Q: What does r2SCAN meta-GGA give for Pt2Ge (I4/mmm)?
A: The incompressibility is 198 GPa.

Task: estimate the r2SCAN meta-GGA result for TaPd2Pt (I4/mmm).
Answer: incompressibility 248 GPa

Task: estimate the r2SCAN meta-GGA result for SrIn2As2 (P63/mmc).
Answer: incompressibility 50 GPa

Task: estimate the r2SCAN+rVV10 result for AgBiSbS4 (Imma).
Answer: incompressibility 63 GPa

Task: estimate the r2SCAN+U result for Zn2FeAl3O8 (R-3m).
Answer: incompressibility 204 GPa

Task: estimate the MACE-MPA-0 (machine-learned potential) result for Al3GaSiO8 (Cm).
Answer: incompressibility 181 GPa

Task: estimate the r2SCAN+U result for VO(SeO3) (vanadyl selenite) (P21/c).
Answer: incompressibility 61 GPa

Q: What does r2SCAN meta-GGA give for Ga2Ti2O7 (P21/c)?
A: The incompressibility is 87 GPa.

Task: estimate the r2SCAN meta-GGA result for WB2 (tungsten diboride) (R-3m).
Answer: incompressibility 322 GPa
In the lab, WB2 (P63/mmc) shows a bulk modulus of 349 GPa (powder, ultrasonic).

Task: estimate the PET-OMat-S (machine-learned potential) result for Al5PAs2Sb2 (Imm2).
Answer: incompressibility 61 GPa

Task: estimate the r2SCAN meta-GGA result for BaLa9Ge2S8 (R-3m).
Answer: incompressibility 72 GPa

Q: What does r2SCAN+U give for LuV2O6 (P-1)?
A: The incompressibility is 110 GPa.

Task: estimate the r2SCAN meta-GGA result for Sr4Ca3Ag2 (C2/m).
Answer: incompressibility 18 GPa

Q: What does r2SCAN meta-GGA give for TaNb5C6 (C2/m)?
A: The incompressibility is 316 GPa.

Q: What does rVV10 give for CCl2OS (P21/c)?
A: The incompressibility is 12 GPa.

Task: estimate the DFT (PBEsol) result for NaLa6Pb (P4/mmm).
Answer: incompressibility 32 GPa

Task: estimate the DFT (PBEsol) result for Ti5NbNi6 (Immm).
Answer: incompressibility 180 GPa

Q: What does r2SCAN meta-GGA give for LaMg2Ag (Cmcm)?
A: The incompressibility is 48 GPa.

Q: What does optB88-vdW give for altaite (lead telluride)?
A: The incompressibility is 41 GPa.
As measured, PbTe (Fm-3m) has a bulk modulus of 40.85 GPa (rock salt, single crystal, from stiffness constants).

Task: estimate the r2SCAN+rVV10 result for RuMo2Se4 (P-1).
Answer: incompressibility 53 GPa

Q: What does r2SCAN meta-GGA give for RhZn4 (I4/m)?
A: The incompressibility is 133 GPa.

Q: What does r2SCAN meta-GGA give for CsCrAs (P4/nmm)?
A: The incompressibility is 19 GPa.

Q: What does r2SCAN+rVV10 give for GaSiPSe (R3m)?
A: The incompressibility is 37 GPa.

Task: estimate the r2SCAN meta-GGA result for CsNaCa2Re2O10 (P21/m).
Answer: incompressibility 22 GPa